{"compound": "orthorhombic Cr3C2 (chrome carbide)", "space_group": "Cmcm", "system": "(110) surface plane, 8.0 Å film", "method": "PBEsol+DMFT", "linear specific heat coefficient γ [mJ/(mol K²)]": 18.130}
{"compound": "hexagonal RhLaGe", "space_group": "P-6m2", "system": "on the lattice of LaNiGe", "method": "PBEsol+DMFT", "remark": "doubtful: the k-mesh, or the interpolation on it, may be too coarse", "linear specific heat coefficient γ [mJ/(mol K²)]": 5.682}
{"compound": "cubic AlCuPd2", "space_group": "Fm-3m", "method": "PBEsol+DMFT", "linear specific heat coefficient γ [mJ/(mol K²)]": 3.324}
{"compound": "orthorhombic Ni3S2 (trinickel disulfide)", "space_group": "Cmcm", "method": "PBEsol+DMFT", "linear specific heat coefficient γ [mJ/(mol K²)]": 12.840, "experiment": "Ni3S2 (R32): Sommerfeld coefficient 8.1 mJ/(mol K²) (at low temperatures, by heat-pulse calorimetry)"}
{"compound": "SrMn2N3", "space_group": "Cmcm", "system": "-2.25% biaxial strain in the (010) plane, other dimensions held", "method": "PBEsol+DMFT", "linear specific heat coefficient γ [mJ/(mol K²)]": 22.104}
{"compound": "rhombohedral Ni4Co", "space_group": "R-3m", "system": "+2.4% uniaxial strain along [0001]", "method": "PBEsol+DMFT", "linear specific heat coefficient γ [mJ/(mol K²)]": 86.35}
{"compound": "monoclinic Fe3Ge5Se2Te6", "space_group": "Cm", "method": "PBEsol+DMFT", "linear specific heat coefficient γ [mJ/(mol K²)]": 66.32}
{"compound": "tetragonal Ir3Ru", "space_group": "I4/mmm", "method": "PBEsol+DMFT", "linear specific heat coefficient γ [mJ/(mol K²)]": 9.076}
{"compound": "rhombohedral CoRu7", "space_group": "R-3m", "method": "PBEsol+DMFT", "linear specific heat coefficient γ [mJ/(mol K²)]": 50.608}
{"compound": "W3VCN", "space_group": "Imm2", "system": "+3% biaxial strain in the (010) plane, other dimensions held", "method": "PBEsol+DMFT", "linear specific heat coefficient γ [mJ/(mol K²)]": 6.300}
{"compound": "rhombohedral GaNi6Ca2C", "space_group": "R-3m", "method": "PBEsol+DMFT", "linear specific heat coefficient γ [mJ/(mol K²)]": 8.92}
{"compound": "cubic ordered Zr0.5Ti0.5Zn2", "space_group": "F-43m", "system": "+0.75% biaxial strain in the (001) plane", "method": "PBEsol+DMFT", "linear specific heat coefficient γ [mJ/(mol K²)]": 19.017}